Computed values

tetragonal TiBa2Ge2O8 (P4bm)
functional: r²SCAN+rVV10
volume: 15.6 Å³/atom
measured: TiBa2Ge2O8 (Cmm2): volume 15.61 Å³/atom (diffraction)

cubic InAu6Sm (Fm-3m)
functional: DFT-r2SCAN
density: 15.30 g/cc
E_compound − E_competing phases: 184 meV atom⁻¹
electronic DOS g(EF): 0.39 per eV per atom

rhombohedral GaInSe2 (R3m), atomically thin sheet, 1 layer
functional: PBE0@PBE
calculated direct band gap: 3.111 eV

monoclinic In4Se3S (Cm), atomically thin sheet, 1 layer
functional: MACE-MPA-0+D3(BJ) (machine-learned potential)
cleavage energy Ecl: 0.29 J/m²

double perovskite OsMgSr2O6, species: H2, start: crystal
functional: DFT-r2SCAN
exothermicity of the H2 uptake reaction: 1.45 eV per molecule
first-step gravimetric H2 capacity: 1.25 %

CeOF (P4/nmm)
functional: DFT-r2SCAN
volume: 15.6 Å³/atom

cubic YLa3S4 (Pm-3m)
functional: PET-OMAD-S (machine-learned potential)
G_Hill: 29.82 GPa
Hill Young's modulus EH: 79.01 GPa
maximum zone-centre vibrational frequency of the computational cell: 263.3 cm⁻¹
mixing energy relative to LaS and YS in the Fm-3m structure: 27.35 meV atom⁻¹
VRH Poisson's ratio: 0.325
polycrystalline longitudinal sound velocity: 4.525 km/s

orthorhombic Sc2S2BrCl (Pmm2)
functional: rev-vdW-DF2
volume: 24.1 Å³/atom

GaSb with Be impurities at 10^20.27 cm⁻³, grown at 700 °C under conditions corresponding to 0.82 on a scale from anion-poor (0) to anion-rich (1)
functional: VASP (PBEsol)
log10 of the hole concentration in cm⁻³: 20.27
acceptor ionisation energy: 0.0100 eV
log10 of the compensating charge concentration in cm⁻³: 16.06
dopant supersaturation: -0.160 eV

CsLuO2 (P63/mmc), temperature: 300
functional: Boltzmann equation in PET-MAD (on a structure that the potential relaxed and DFT didn't)
mean free path above which phonons carry half of the heat at 300 K (Boltzmann transport, machine-learned potential): 23.3 nm

tetragonal Mo3W (P4/mmm)
functional: DFT-PBE
D(E) averaged from about 0.2 eV below to about 0.2 eV above EF: 0.577 states/eV per atom
Fermi-surface average of vF: 5.915 10⁵ m/s

trigonal CuAuInSb (P3m1)
functional: PW91
D(E) averaged from about 0.2 eV below to about 0.2 eV above EF: 0.334 states/eV per atom
Fermi-surface average of vF: 9.638 10⁵ m/s